Laboratory data

- C8H6Cl3NO (Pc, 38 atoms per cell, 293 K, diffraction): conventional cell volume (experimental) 468.4 Å³
- Rb2S (fluorite or antifluorite type, Fm-3m, Z = 4): conventional cell volume (experimental) 450.3 Å³
- Rb2WCl6 (Fm-3m, Z = 4, 293 K, diffraction): conventional cell volume (experimental) 987.2 Å³
- Tl2Mo6Te6 (P63/m, 14 atoms per cell): conventional cell volume (experimental) 354.2 Å³
- PrCd11 (Pm-3m, Z = 3, powder X-ray diffraction): conventional cell volume (experimental) 805.6 Å³
- Cs2PoI6 (Fm-3m, 36 atoms per cell): conventional cell volume (experimental) 1639 Å³
- YNi5 (hexagonal, P6/mmm, 6 atoms per cell): conventional cell volume (experimental) 82.42 Å³
- Ca2Al2SiO7 (gehlenite, P-421m, Z = 2): conventional cell volume (experimental) 298.5 Å³
- Pr2O3 (P-3m1, 5 atoms per cell, powder X-ray diffraction): conventional cell volume (experimental) 77.02 Å³
- Tl2Ba2Ca3Cu4O12 (Tl-2234, I4/mmm, Z = 2): conventional cell volume (experimental) 622.3 Å³
- ScH13Cl2O7 (Pnnm, Z = 4, diffraction): conventional cell volume (experimental) 972.3 Å³
- CsCl (β (rock salt), Fm-3m, Z = 4, above 730 K): conventional cell volume (experimental) 359.4 Å³